Computed values

We ran HSE06 hybrid DFT on rock-salt LiH and found that its high-frequency dielectric constant ε$_{∞}$ is 3.97, its refractive index (RI) is 1.99, its birefringence magnitude is 0.000, its normal-incidence reflectance below the band gap is 0.110 and its electronic polarisability is 1.91 Å³ per formula unit. In experiments on LiH (Fm-3m), the electronic permittivity is 3.6 (low temperature) and the refractive index is 1.9 (prism indices at 436-589 nm extrapolated to infinite wavelength).
When S7 Se1 W2 Zr2 (P3m1, #156) is calculated with r2SCAN+D3(BJ), the lowest optical phonon frequency at Γ (imaginary shown as negative) is 13.88 cm-1.
When electrons in the conduction band of Ba7 Cl2 F12 (P$\bar{6}$, #174) is calculated with r2SCAN + SOC, the maximum S²σ/τ at 300 K is 3.5 ×10¹⁰ W/(m K² s), the maximum S²σ/τ at 600 K is 9.2 ×10¹⁰ W/(m K² s) and the maximum S²σ/τ at 900 K is 14 ×10¹⁰ W/(m K² s).
When In2Te (Cmcm) (+2% biaxial strain in the (100) plane, other dimensions held) is calculated with DFT (PBEsol) (remark: without LO-TO splitting), the highest-frequency Γ mode without LO–TO splitting is 106 cm-1.
When Gd1 Te2 Tl1 (R$\bar{3}$m, #166) is calculated with r2SCAN+rVV10, the average QTAIM atomic volume of Tl is 32.0 Å³, the average QTAIM atomic volume of Gd is 19.0 Å³ and the average QTAIM atomic volume of Te is 43.7 Å³.
When a Cu-on-Sn antisite in velikite (Cu$_{2}$HgSnS$_{4}$) (in the growth that favours it most) is calculated with r2SCAN with HSE06 band edges (remark: further charges may be stable), the E$_{form}$ (E$_{F}$ at midgap) is 1.20 eV.
When electrons in La2Mo2O9 (P1) is calculated with HSE06 + SOC (remark: The electrons are so heavy that they may hop rather than move in bands, which the calculation assumes), the maximum S²σ/τ at 300 K is 6.3 ×10¹⁰ W/(m K² s), the maximum S²σ/τ at 600 K is 6.7 ×10¹⁰ W/(m K² s) and the maximum S²σ/τ at 900 K is 6.3 ×10¹⁰ W/(m K² s).
We ran r2SCAN meta-GGA on Bi3 In4 S10 (P$\bar{1}$, #2) and found that its energy separation between the two highest valence bands is 0.00 eV.
When Am1 I4 Pb1 (C2/m, #12) is calculated with r2SCAN+rVV10, the magnetic moment per atom is 0.00 μB/atom.
When Bi2O3 (P63mc) is calculated with r2SCAN meta-GGA (remark: signs depend on the cell's orientation), the SHG tensor component d$_{33}$ is -30.8 pm/V and the SHG tensor component d$_{31}$ is -1.82 pm/V.
When SrMnNiGe2 (F222) (I-4m2 order) is calculated with r2SCAN+rVV10, the DOS within ~0.4 eV of E$_{F}$ is 0.477 states/eV per atom, the spin polarization around the Fermi energy is 24.88 % and the maximum site-projected spin moment is 3.611 Bohr magnetons.
We ran r2SCAN+rVV10 on Ba1 Bi1 Li1 S3 (P2$_{1}$/m, #11) and found that its formation energy is -1.40 eV per atom.